First-principles data

At the DFT (r2SCAN) level, EuPb (P4/mmm) shows a ρ of 9.54 g/cm³, an atomisation energy per atom of 3.21 eV/atom and a N(E_F) of 0.42 per eV per atom. At the PET-MAD-S 1.6 (machine-learned potential) level, D022 TaAl3 (at 3 GPa) shows a cell volume per atom of 15.3 Å³/atom. Experiment gives TaAl3 (I4/mmm) at ambient pressure a volume of 15.75 Å³/atom (293 K, diffraction). At the r2SCAN+D4 level, C4H10O3Se3 (P1) shows a ΔH_f of -0.27 eV/atom. At the r2SCAN+rVV10 level, PbPtI6 (C2/c) shows a ΔH_f of -0.30 eV/atom. According to DFT (PBE), CeCoIn5 (P4/mmm) has a total magnetic moment per atom of 0.13 μB per atom. According to DFT (PBEsol), Cd2ZnTe3 (I-4m2) (remark: doubtful) has a mean electronic dielectric constant ε_∞ of 9.356 and a n_∞ (orientational average) of 3.059. According to DFT (PBE), TiW2Al8 (C2/m) has a ρ of 6.18 g/cm³, a signed distance to the hull of all other phases (positive above) of 25 meV/atom, an atomisation energy per atom of 4.72 eV/atom and a N(E_F) of 0.62 per eV per atom. At the DFT (PBEsol) level, LiGaS2 (I-42d) shows a ρ of 2.967 g/cm³, a ⟨d_NN⟩ of 2.312 Å, a lattice parameter a of 5.554 Å, a c-axis lattice parameter of 10.22 Å and a S-site bond length averaged over the 4 nearest neighbours of 2.344 Å. Measurements on LiGaS2 (Pna21) find a density of 2.94 g/cm³ (calculated X-ray density).